formula	space group	case	theory	remark	result	measured
HfTiFeCo	F-43m	-	DFT-r2SCAN	-	average Bader volume per Hf atom 13.6 Å3; average Bader volume per Ti atom 10.3 Å3; average Bader volume per Fe atom 17.2 Å3; average Bader volume per Co atom 17.0 Å3	-
Na2GeTeO6	P-31c	T = 600 K	DFT-r2SCAN	-	lattice thermal conductivity along the a axis within a single 100 nm grain 4.2 W/m·K; κL ∥ b (within one 100 nm grain) 4.2 W/m·K; κL along c in a single 100 nm grain 1.4 W/m·K	-
Y3Au2Si3	Cmcm	-	DFT-r2SCAN	metallic, and in good metals electrons carry most of the heat	B/G 1.75; longitudinal acoustic velocity 4.88 km/s; vt 2.78 km/s; Debye-averaged speed of sound 3.09 km/s; characteristic Debye temperature Θ 338 K; minimal lattice thermal conductivity (k_min) 0.78 W/m·K	-
ScV4Al8	I4/mmm	-	DFT-HSE06	-	N(E) within ~0.4 eV of EF 0.373 states/eV per atom	-
Au2RhMg	P4/mmm	-	DFT-r2SCAN	-	shear modulus 54.4 GPa; tensile modulus 146 GPa; ν 0.34; theoretical density 13.5 g/cm³; inverse volume compressibility 150 GPa; Ranganathan–Ostoja-Starzewski anisotropy index 0.96	-
CdZn4S3Se2	R3m	-	DFT-PBEsol	-	N(E) within ~0.2 eV of EF 0.215 states/eV per atom	-
Au4Ag4Pd3	Amm2	-	DFT-r2SCAN	-	CIELAB lightness L* 79; CIELAB a* 1; b* 4; C*ab 4	-
monoclinic ReTlO4	-	-	DFT-r2SCAN	-	energy offset between the first and second valence bands 0.00 eV	-
hexagonal ZnO(0001)A covered by hexagonal WS2(0001)	-	-	r²SCAN+rVV10	-	work of separation (WoS) 0.582 J/m^2; shortest interatomic distance across the interface 2.62 Å; dipole potential step across the interface -0.546 eV	-
MnFe2Al	P4/mmm	-	DFT (LDA)	-	magnetic moment 1.32 Bohr magnetons per atom	MnFe2Al (Fm-3m): saturation moment per atom 0.295 μB (spontaneous magnetisation)
hexagonal WSe2(0001) covered by tetragonal TaP(101)	-	-	r²SCAN+rVV10	this method failed a lab check: work of separation	work of separation (WoS) 0.474 J/m^2	-
Ag2Pd3Sb2	R-3m	121Sb Mössbauer spectrum	DFT-r2SCAN	-	chemical isomer shift of antimony with respect to InSb -0.57 mm/s; electric quadrupole interaction parameter eQV_zz for antimony -3.68 mm/s; electric field gradient Vzz at Sb 8.40 ×10²¹ V/m²; asymmetry parameter η of the Sb EFG tensor 0.00	-
Ag2Pt3	P-3m1	-	DFT-r2SCAN	-	intraband plasma frequency 6.84 eV; root-mean-square Fermi velocity 6.35 ×10⁵ m/s; interconnect figure of merit ρλ 7.75 ×10⁻¹⁶ Ω m²; lowest Drude plasma frequency 4.16 eV; largest principal value of ωp 7.85 eV; ρλ product along the best axis 6.12 ×10⁻¹⁶ Ω m²	-
(101) TiHfAs surface	Pnma	-	DFT-r2SCAN	-	surface energy 1.88 J/m^2	-
α-SnS	Pnma	holes	r²SCAN+SOC	The undoped crystal's own electrons and holes change the coefficient by 10 μV/K or more up to 10¹⁸ per cm³ at 600 K and up to 10¹⁹ at 900 K, and the second set's often at heavier doping and lower temperature too. Those values hang on the gap, and on giving electrons and holes the same relaxation time. r2SCAN usually makes a gap too narrow. HSE06 gives these bands a gap of 0.66 eV	thermopower at 600 K for a doping level of 1e+18 cm⁻³ 436 uV/K; thermopower at 600 K for a doping level of 1e+19 cm⁻³ 308 uV/K; thermopower at 600 K for a doping level of 1e+20 cm⁻³ 143 uV/K; thermopower at 600 K for a doping level of 1e+21 cm⁻³ 38 uV/K	-
amorphous As21Ge21S58	-	-	r²SCAN+rVV10	a learned potential made the glass	mean Born effective charge of arsenic 1.13 e; mean Born effective charge of germanium 2.57 e; mean Born effective charge of sulfur -1.34 e	-
Zn6Hf6O	Fd-3m	-	DFT-r2SCAN	-	calculated Eg (with SOC) 0.00 eV	-
CrInF4	C2/c	-	r²SCAN+U	-	C46 -4.7 GPa	-
MoSi2 on Si(110), with segregated Ca	-	-	DFT-r2SCAN	-	interfacial energy γ 1.45 J/m^2	-
Sc3FeC4	Immm	-	DFT-r2SCAN	-	Sc RMS displacement per axis at 298 K 0.059 Å; Fe RMS displacement per axis at 298 K 0.058 Å; C RMS displacement per axis at 298 K 0.065 Å	-
TlSe-type InTlS2	-	-	r²SCAN+rVV10	-	average Bader volume per Tl atom 26.7 Å3; average Bader volume per In atom 17.8 Å3; average Bader volume per S atom 28.3 Å3	-
ZrCs2Cl8	C2/m	-	r²SCAN+rVV10	-	V/N 32.8 Å^3/atom	-
Fe2NiP	I-4	-	DFT-r2SCAN	-	largest atomic magnetic moment 2.71 μ_B; net magnetization 1.26 T; abs((N_↑ − N_↓)/(N_↑ + N_↓)) at EF 48 %; energy of the lowest non-ferromagnetic order relative to the ferromagnetic state 31 meV per magnetic atom	-
IrTl2Br2Cl4	C2/m	-	r²SCAN+rVV10	-	avg. Bader charge (Tl) 0.78 e; avg. Bader charge (Ir) 1.08 e; avg. Bader charge (Br) -0.35 e; avg. Bader charge (Cl) -0.48 e	-
Co5Fe3	I4mm	-	DFT-r2SCAN	-	interband part of Im ε(ω) at a photon energy of 3 eV 18; interband part of Im ε(ω) at a photon energy of 5 eV 4.9	-
Mn2FeGe3	Cmmm	-	DFT-r2SCAN	-	r2SCAN-calculated adhesion work of the interface with (0001) sapphire 1.73 J/m^2	-
cubic Ag(100)/monoclinic NdS2(100)	-	-	r²SCAN+rVV10 with HSE06 band edges	this method failed a lab check: a barrier's change between two metals on one substrate; 4f levels left out	Ec − EF at the interface -0.231 eV; EF − Ev at the interface 1.25 eV	-
Rh5Ba2As4	Fmmm	-	DFT-r2SCAN	-	ρλ product along the least favorable axis 39.4 ×10⁻¹⁶ Ω m²	-
C4H14Cl2N2O6Zn	C2/c	-	r²SCAN+rVV10	-	E_hull 77 meV/atom; cohesive energy per atom 4.09 eV/atom; theoretical density 1.99 g/cm³	-
PaMnBeO5	C2/c	-	r²SCAN+U	-	magnetic moment 0.50 Bohr magnetons per atom	-
hexagonal TaB2(10-11)/cubic AlP(110)	-	-	r²SCAN+rVV10 with HSE06 band edges	this method failed a lab check: a barrier's change between two metals on one substrate	Ec − EF at the interface 0.52 eV; EF − Ev at the interface 1.75 eV	-
MgNi3B2	P6422	dilute O solute on B's site	DFT-r2SCAN	-	solution energy E_sol at solute saturation 5.14 eV; solute relaxation volume 5.9 Å³ per solute atom	-